Computed values

[r2SCAN+rVV10] norsethite barium magnesium carbonate in R-3m: mass per unit volume = 3.92 g/cc, signed distance to the hull of all other phases (positive above) = 2 meV per atom, cohesive energy = 6.03 eV per atom; vs expt.: BaMg(CO3)2 (norsethite): density = 3.837 g/cm³
[PBEsol] HfSc2Se4 in I4/mmm: heat of formation = -1.5 eV per atom
[r2SCAN] CrSiP2 in C2: mass per unit volume = 3.07 g/cc, cohesive energy = 3.95 eV per atom
[r2SCAN+D3(BJ)] AlNbRhRu in P4mm: heat of formation = -0.7 eV per atom
[r2SCAN] BaS2Y in R-3m: mass per unit volume = 4.62 g/cc, signed distance to the hull of all other phases (positive above) = 51 meV per atom, cohesive energy = 5.31 eV per atom, density of states at the Fermi level = 0.31 per eV per atom
[PBEsol] hexagonal La2O3 in P-3m1, +0.5% uniaxial strain along [11-20]: frequency of the lowest Γ-point optical mode (negative values denote imaginary frequencies) = 103.8 cm-1, κ_l,avg (300 K) = 3.758 W/(m K), κ_lat ⊥ c at 300 K = 3.795 W/(m K), c-axis phonon thermal conductivity κ_ph at T = 300 K = 3.683 W/(m K), isotopically pure lattice thermal conductivity κ_pure at 300 K, averaged over x, y and z = 3.759 W/(m K)
[r2SCAN] PtSb2Zr6 in P-62m: cell volume per atom = 22 Å3/atom
[G0W0@r2SCAN] Li4TiO4 (lithium orthotitanate) in Cmcm, gap: G0W0: calculated minimum direct G0W0 band gap without excitonic effects = 7.86 eV
[PBEsol] Ag5PmZn in P42/mmc: heat of formation = -0.2 eV per atom
[r2SCAN+rVV10] AuCsS3 in C2/c: mass per unit volume = 5.03 g/cc, cohesive energy = 3.34 eV per atom
[HSEsol] rock-salt rubidium iodide: calculated E_gap = 4.8 eV; vs expt.: band gap = 6.1 eV (rocksalt)
[r2SCAN] NiP4Si3 in I-42m, +2% biaxial strain parallel to (001): calculated minimum vertical band gap = 0.572 eV
[r2SCAN, of the electrons alone, at long wavelengths] F2MgO5PTa in Cmce: optical index n = 1.724, optical birefringence = 0.302
[an optimally tuned hybrid with spin-orbit coupling] InI (indium(I) iodide) in Cmcm: calculated E_gap = 1.6 eV
[r2SCAN] RbTe2Tl in I-4m2: mass per unit volume = 5.70 g/cc, signed distance to the hull of all other phases (positive above) = 51 meV per atom, cohesive energy = 2.47 eV per atom
[r2SCAN] AcPbTe in I4/mmm: mass per unit volume = 8.61 g/cc, signed distance to the hull of all other phases (positive above) = 69 meV per atom, cohesive energy = 4.10 eV per atom, density of states at the Fermi level = 0.53 per eV per atom
[r2SCAN] Sb2SeTe2, ultrathin sheet, biaxially strained in plane by +1.2%: calculated E_gap = 0.7 eV
[r2SCAN, of the electrons alone] BiRhS in P213: optical index n = 4.971, optical birefringence = 0.000
[r2SCAN] C15 LaPt2: bulk modulus B_0 = 156 GPa
[r2SCAN+rVV10] AlSbO4 (aluminum antimonate) in R32: mass per unit volume = 2.98 g/cc, signed distance to the hull of all other phases (positive above) = 417 meV per atom, cohesive energy = 4.96 eV per atom
[HSE06] zinc-blende CdS in F-43m, +2.4% biaxial strain in the (001) plane, other dimensions held: calculated E_gap = 1.7 eV; vs expt.: unstrained CdS (sphalerite, F-43m): band gap = 2.42 eV (298 K)
[r2SCAN] Ca2InPd in Fm-3m: magnetic moment per atom = 0.0 μB/atom
[LDA] beta-cristobalite-type germanium dioxide in I-42d: calculated minimum vertical band gap = 4.104 eV; vs expt.: GeO2 (rutile, P42/mnm): band gap = 4.68 eV
[HSE06] Al2Mg2Se5 in P21: calculated E_g (direct) = 3.64 eV
[r2SCAN] C (carbon) in Fd-3m, -2% biaxial strain parallel to (001): E_strained − E_unstrained = 18.09 meV per atom, average in-plane normal stress (+ tensile, − compressive) = -25.95 GPa
[r2SCAN] YCo5 in P6/mmm: magnetization μ_0M (r2SCAN) = 1.11 T, self-consistent anisotropy field B_a at the r2SCAN level = 7.3 T, self-consistent r2SCAN energy-product limit = 247 kJ/m³, self-consistent r2SCAN magnetic hardness parameter = 1.81
[r2SCAN] Mo2Nb7Pd in R-3m, wavelength: 633, thickness: 10: lowest of the three principal plasma energies = 4.12 eV, median-to-maximum ratio of the plasma frequencies along the three principal axes = 1, R(633 nm) = 69 %, plasmonic quality factor −ε_1/ε_2 at 633 nm = 0.60, perceptual lightness L* = 83, a* (CIE 1976 L*a*b*) = 2
[PBE] Al2TaW in P4/mmm, at the lattice parameters of TiTaAl2: calculated E_gap = 0.0 eV
[r2SCAN+D3(BJ)-ATM] CdCl2 (cadmium chloride) in R-3m, +2% biaxial strain parallel to (0001): static dielectric constant κ = 7
[r2SCAN] monoclinic O6SbScSr2: mass per unit volume = 5.58 g/cc, signed distance to the hull of all other phases (positive above) = -95 meV per atom, cohesive energy = 5.69 eV per atom; vs expt.: O6SbScSr2 (tetragonal): density = 5.49 g/cm³
[PBE] AlB2-type TiB2 in P6/mmm, -3% biaxial strain in the (0001) plane: density of states within about 0.2 eV of the Fermi energy = 0.118 states/eV per atom
[r2SCAN+D4] AgAuI2Cl2 in C2/c: heat of formation = -0.4 eV per atom